Crystal & Symmetry & Functional & Result & experiment \\
\hline
orthorhombic GdYO$_3$ & Pnma & r2SCAN shifted to the HSE06 gap & refractive index along the a axis at 589 nm 2.04; refractive index n along [010] at λ = 589 nm 1.99; n (E ∥ c, λ = 589 nm) 2.04 & - \\
monoclinic MgV$_2$O$_6$ & C2/m & r2SCAN shifted to the HSE06 gap & refractive index n for 589 nm light polarised at 16° to the c axis 2.06; refractive index n along [010] at λ = 589 nm 2.06; refractive index at 589 nm in a direction 25° from the a axis 2.20 & - \\
SrCa4Cu2N4 & P4/ncc & r2SCAN shifted to the HSE06 gap & ordinary refractive index at 589 nm 2.51; n (E ∥ c, λ = 589 nm) 3.01 & - \\
La2SiO5 & C2/c & r2SCAN shifted to the HSE06 gap & refractive index at 589 nm in a direction 18° from the a axis 1.83; refractive index n along [010] at λ = 589 nm 1.83; refractive index n for 589 nm light polarised at 13° to the c axis 1.86 & La2SiO5 (P21/c): refractive index 1.855 (at 589 nm, middle principal value) \\
LuCu2ScO2Se2 & P4mm & r2SCAN shifted to the HSE06 gap & ordinary refractive index at 589 nm 3.06; n (E ∥ c, λ = 589 nm) 2.90 & - \\
tetragonal ZnSb$_2$O$_6$ & P4$_2$/mnm & r2SCAN shifted to the HSE06 gap & ordinary refractive index at 589 nm 1.98; n (E ∥ c, λ = 589 nm) 2.06 & - \\
orthorhombic CsSmSiS$_4$ & P2$_1$2$_1$2$_1$ & r2SCAN+rVV10 shifted to the HSE06 gap & refractive index along the a axis at 589 nm 2.26; refractive index n along [010] at λ = 589 nm 2.22; n (E ∥ c, λ = 589 nm) 2.19 & - \\
monoclinic GaS & C2/m & r2SCAN+rVV10 shifted to the HSE06 gap & refractive index n for 589 nm light polarised at 34° to the c axis 2.62; refractive index n along [010] at λ = 589 nm 2.62; refractive index at 589 nm in a direction 48° from the a axis 2.71 & GaS (beta, hexagonal layered, P63/mmc): refractive index 2.65 (single crystal, at 1000 nm, in the basal plane, 300 K, optical transmission and reflection) \\
tetragonal NpCl$_5$ & I4/m & r2SCAN+rVV10 shifted to the HSE06 gap & ordinary refractive index at 589 nm 2.12; n (E ∥ c, λ = 589 nm) 1.88 & - \\
trigonal ZnCoPuO$_6$ & P$\bar{3}$1c & r2SCAN+U shifted to the HSE06 gap & ordinary refractive index at 589 nm 2.94; n (E ∥ c, λ = 589 nm) 2.62 & - \\
orthorhombic RaZn$_2$Si$_2$O$_7$ & Cmcm & r2SCAN shifted to the HSE06 gap & refractive index along the a axis at 589 nm 1.68; refractive index n along [010] at λ = 589 nm 1.68; n (E ∥ c, λ = 589 nm) 1.71 & - \\
orthorhombic RbPSe$_2$S & Immm & r2SCAN+rVV10 shifted to the HSE06 gap & refractive index along the a axis at 589 nm 2.67; refractive index n along [010] at λ = 589 nm 2.13; n (E ∥ c, λ = 589 nm) 2.41 & - \\
orthorhombic Sr$_2$Bi$_2$O$_7$ & Imma & r2SCAN shifted to the HSE06 gap & refractive index along the a axis at 589 nm 2.36; refractive index n along [010] at λ = 589 nm 2.34; n (E ∥ c, λ = 589 nm) 2.34 & - \\
monoclinic Cs$_2$Sr$_2$PuO$_6$ & C2/m & r2SCAN shifted to the HSE06 gap & refractive index n for 589 nm light polarised at 10° to the c axis 1.83; refractive index at 589 nm in a direction 28° from the a axis 1.89; principal refractive index at 589 nm (27° from b) 1.91 & - \\
monoclinic KCoIrS$_3$ & P2$_1$/m & r2SCAN shifted to the HSE06 gap & refractive index at 589 nm in a direction 24° from the a axis 2.44; principal refractive index at 589 nm (37° from b) 3.20; principal refractive index at 589 nm (53° from b) 3.68 & - \\
rhombohedral Rb$_2$ZrTe$_3$O$_{12}$ & R$\bar{3}$m & r2SCAN shifted to the HSE06 gap & ordinary refractive index at 589 nm 1.84; n (E ∥ c, λ = 589 nm) 1.89 & - \\